Computed values

Formula, Space group, System, Functional, Result, measured
hexagonal mercury tantalum sulfide (HgTaS2), P-6m2, -, r2SCAN+rVV10, average volume per atom 21.5 Å3/atom, -
tetragonal AlBP2, P-4m2, -, PBEsol, Debye temperature derived from elastic moduli 701.9 K, -
CaNi2Si, P63/mmc, -, r²SCAN, average volume per atom 16.7 Å3/atom, volume = 17.16 Å³/atom (diffraction)
"HfN/HfO2 (1.8 nm)/SiO2 (0.7 nm) stack with 2 Al in the cap plane, 3 vacancies in the oxygen plane and 4 vacancies in the contact plane", -, -, Tsu-Esaki tunnelling with the PBEsol/HSE06 barrier and PBEsol band mass, log10 of the gate leakage current density -5.05 A/cm², -
tetragonal TiRuCN, P4/mmm, -, PBEsol, C12 275.0 GPa; C13 208.9 GPa; C33 678.9 GPa; C44 119.0 GPa; largest local spin magnetic moment μ_spin 0.165 Bohr magnetons; VRH Poisson's ratio 0.335, -
TbMnO3, Cmcm, -, r²SCAN, ρ 7.90 g/cm^3; energy relative to competing phases 100 meV per atom; DOS at EF 0.03 per eV per atom, -
cubic lead magnesium tungstate, Fm-3m, lattice parameters set to Ba2MgWO6 values, r²SCAN, theoretical direct band gap 2.926 eV, -
trigonal AuSbTe, P3m1, -, PBEsol with the coupling to phonons, Sommerfeld constant γ 4.85 mJ/(mol K²), -
TiNbS6, Pm, -, r²SCAN, theoretical Eg 0.00 eV, -
Li2SeO4·H2O, P21, -, r2SCAN+rVV10, formation energy from the elements -1.44 eV atom⁻¹, "formation enthalpy = -1420 kJ/mol for Li2SeO4(H2O) (single crystal, 298.15 K, solution calorimetry)"
trigonal ordered Mo0.5W0.5C, P-3m1, -, PW91, theoretical Eg 0.00 eV, "Mo0.5W0.5C (hexagonal, P-6m2): band gap = 0 eV (a metal, no gap)"
orthorhombic sodium germanate, Cmc2_1, -, "an optimally tuned hybrid (PBE-based, with a spin-orbit correction)", excess of the minimum direct energy gap over Eg as predicted by the optimally tuned hybrid 0.22 eV, -
LiAlGeO4, Imma, -, r²SCAN, bulk modulus B 189 GPa, -
hexagonal TiW2CN2, P-6m2, -, SevenNet-0 (machine-learned potential), lowest Γ-point phonon frequency excluding acoustic modes (imaginary reported as negative) 82.78 cm^-1, -
rhombohedral nickel scandium ruthenium oxide (Ni2ScRuO6), R3, transition: Curie, r2SCAN linear response, θCW (linear response) -454 K, -
tetragonal calcium iridium silicide (CaIrSi), P4/nmm, -, r2SCAN+rVV10, average volume per atom 19.4 Å3/atom, -